Cs₂HgMnCl₆ [Fm3̄m]; r2SCAN+U+rVV10; energy separation to the next valence band of the same spin: 0.65 eV
K3Bi2V3O12 [C2/c]; r²SCAN; cell volume per atom: 15.8 Å3/atom [expt.: volume 15.81 Å³/atom (diffraction)]